Computed values

Pb2HfTiO6 (space group P4/mmm) by evGW0@r2SCAN → computed minimum direct band gap 2.679 eV
Mg3BN3 (space group P4/mmm) by HSE12s → computed minimum direct band gap 1.625 eV, median of the optical transition energies 9.312 eV
ordered Ge$_{0.125}$Si$_{0.875}$ (space group I$\bar{4}$2m), biaxial ε$_{∥}$ = +1%, (001) plane by hybrid DFT (HSE06) → computed minimum direct band gap 1.116 eV
CaZn$_{2}$S$_{3}$ (space group C2/m) by hybrid DFT (HSE06) → computed minimum direct band gap 2.780 eV, hole eff. mass (directional harmonic avg.) 0.537 m0
Hg$_{3}$Zn$_{2}$Se$_{2}$Te$_{3}$ (space group R3m) by PBE0 → computed minimum direct band gap 0.592 eV
MgHgSe2 (space group Pna21), (100) surface, 14.8 Å film by DFT-LDA → computed minimum direct band gap 1.092 eV
(11$\bar{2}$0)-oriented ordered InP$_{0.75}$Sb$_{0.25}$ surface (space group R3m), t$_{film}$ = 8.5 Å by DFT (PBEsol) → computed minimum direct band gap 1.060 eV
K$_{2}$TlInBr$_{4}$ (space group P2/m) by DFT (PBEsol) → computed minimum direct band gap 2.588 eV
InGa3PSb3 (space group Amm2), -1.5% biaxial strain in the (100) plane by PBE0 → computed minimum direct band gap 1.286 eV, median of the optical transition energies 4.753 eV
kesterite-type Cu$_{2}$ZnSnS$_{4}$ by HSEsol → computed minimum direct band gap 1.233 eV
orthorhombic BaSi$_{2}$, uniaxial [010] strain of -1% by DFT (r2SCAN) → computed minimum direct band gap 1.146 eV; vs lab value: BaSi2 (Pnma): smallest direct gap 1.39 eV (film, 500 nm, 295 K, direct absorption edge from photocurrent spectrum)
Si$_{2}$H$_{4}$O$_{2}$SSe (space group Pc) by r2SCAN+rVV10 → computed minimum direct band gap 3.542 eV
Ca2CdPSb (space group Cmc21), +1% uniaxial strain along [100], other dimensions held by hybrid DFT (HSE06) → computed minimum direct band gap 1.406 eV
La$_{2}$Zr$_{2}$O$_{7}$ (space group Fd$\bar{3}$m), at a pressure of 6 GPa by HSE12 → computed minimum direct band gap 6.149 eV
SiSn (space group Pnnm) by DFT (PBEsol) (remark: doubtful: the gap is so narrow that the bands may be crossed or inverted) → computed minimum direct band gap 0.129 eV
SnZnSSe (space group P3m1), free-standing 2D crystal, 3 layers thick by hybrid DFT (HSE06) → computed minimum direct band gap 1.727 eV, hole eff. mass (directional harmonic avg.) 2.223 m0
MgBe2P2 (space group P-3m1), (10-11) surface, 14.0 Å film by GW (G0W0 from PBEsol) → computed minimum direct band gap 2.507 eV
Ba$_{3}$HfSnO$_{7}$ (space group I4mm) by hybrid DFT (HSE06) → computed minimum direct band gap 4.757 eV
beta-BeO, uniaxial [100] strain of -2% by r2SCANh → computed minimum direct band gap 9.146 eV; vs lab value: unstrained BeO (P63mc): band gap 10.6 eV
Cs2TlVSe4 (space group I-42m) by PBEsol+U → computed minimum direct band gap 1.821 eV
Ru$_{2}$Ge$_{3}$ (space group P$\bar{4}$c2) by DFT (r2SCAN) → computed minimum direct band gap 0.457 eV; vs lab value: band gap 0.34 eV (tetragonal high-temperature phase, high-temperature phase, gap derived from resistivity, resistivity vs temperature)
zinc-blende GaSb (space group F-43m) by DFT (r2SCAN) → computed minimum direct band gap 0.413 eV; vs lab value: band gap 0.75 eV (zincblende, 300 K, direct)
Zn$_{6}$STe$_{5}$ (space group P3m1) by evGW0@r2SCAN → computed minimum direct band gap 1.732 eV
AgCd$_{2}$GaS$_{2}$Se$_{2}$ (space group Cm) by DFT (PBEsol) (remark: doubtful: the gap is so narrow that the bands may be crossed or inverted) → computed minimum direct band gap 0.034 eV
Zn$_{3}$S$_{2}$Se (space group P3m1) by PBE0@PBE → computed minimum direct band gap 3.421 eV
CsNa$_{2}$Sb (space group Fm$\bar{3}$m) by PBE0-1/3 → computed minimum direct band gap 2.390 eV
In4PAs3 (space group Cm), (010) surface, 8.5 Å film by hybrid DFT (HSE06) → computed minimum direct band gap 1.586 eV
Na$_{4}$In$_{4}$As$_{3}$P (space group P1) by hybrid DFT (HSE06) → computed minimum direct band gap 0.965 eV, hole eff. mass (directional harmonic avg.) 0.453 m0
Cd2SSe (space group I-42d), (110) surface, 6.3 Å film by HISS → computed minimum direct band gap 2.891 eV
ordered Ga$_{0.5}$Al$_{0.5}$N (space group P4/nmm), at a pressure of 2.5 GPa by SCAN (remark: doubtful: the cell isn't fully relaxed) → computed minimum direct band gap 2.915 eV
Rb$_{6}$OTe$_{2}$ (space group P$\bar{3}$m1) by PBEsol+D4 → computed minimum direct band gap 1.546 eV
C$_{7}$H$_{6}$BrN$_{3}$O$_{4}$S$_{2}$ (space group P1) by TASK → computed minimum direct band gap 4.114 eV